Simulation summary

Compound	Symmetry	experimental value	Functional	Remark	top zone-centre optical mode [cm⁻¹]
C₅H₉NO₃S	P1	highest zone-centre phonon = 3390 cm⁻¹ (FTIR)	rVV10	without LO-TO splitting	3365